Laboratory data

V3Ag2TeS6 (P-62m, Z = 1, 293 K, X-ray diffraction) | measured | cell volume V 212.9 Å³, or 17.74 Å³ per atom
TbSiPt (Pnma, 12 atoms per cell, diffraction) | measured | cell volume V 221.7 Å³, or 18.48 Å³ per atom
Os (hcp, P63/mmc, 2 atoms per cell) | measured | cell volume V 27.67 Å³, or 13.83 Å³ per atom
Mg2SiO4 (Imma, 56 atoms per cell, diffraction) | measured | cell volume V 538.4 Å³, or 9.61 Å³ per atom
NdB6 (CaB6 type, Pm-3m, 7 atoms per cell, single crystal, X-ray diffraction) | measured | cell volume V 70.39 Å³, or 10.06 Å³ per atom
BaNd2PdO5 (P4/mbm, 18 atoms per cell, X-ray diffraction) | measured | cell volume V 267.9 Å³, or 14.88 Å³ per atom
H8C6NClO (P21/c, 68 atoms per cell, 173 K, diffraction) | measured | cell volume V 677.8 Å³, or 9.97 Å³ per atom
Rb2Te3 (Pnma, 20 atoms per cell, diffraction) | measured | cell volume V 816.5 Å³, or 40.83 Å³ per atom